Simulation summary

| crystal | symmetry | case | theory | remark | Sommerfeld coefficient γ [mJ/(mol K²)] | measured |
|---|---|---|---|---|---|---|
| VSn2Se4Te2 | C2/m | same cell size and shape as VPt2Se4Te2 | PBEsol+DMFT | - | 44.469 | - |
| Cr2MoSe4Te2 | P3m1 | - | PBEsol+DMFT | not the ground state | 8.505 | - |
| WCo3 | - | (100) surface slab, ~8 Å slab cut parallel to {0001} of the hexagonal parent structure, with Ir occupying the outermost Co sites | PBEsol+DMFT | - | 16.328 | - |
| δ-Ni2Al3 | P-3m1 | - | PBEsol+DMFT | - | 3.510 | - |
| Cu2TiAs2 | P-3m1 | same cell size and shape as Cu2HfAs2 | PBEsol+DMFT | - | 3.985 | - |
| Nb2GaC MAX phase | P63/mmc | +1.2% biaxial strain in the (11-20) plane | PBEsol+DMFT | - | 4.536 | - |
| delafossite PdCoO2 | R-3m | [1-100], [0001] shear strain component = +1.2% | PBEsol+DMFT | - | 1.444 | unstrained PdCoO2 (R-3m): Sommerfeld coefficient 1.28 mJ/(mol K²) |
| Ti2Ta2N3 | I4/mmm | - | PBEsol+DMFT | - | 9.212 | - |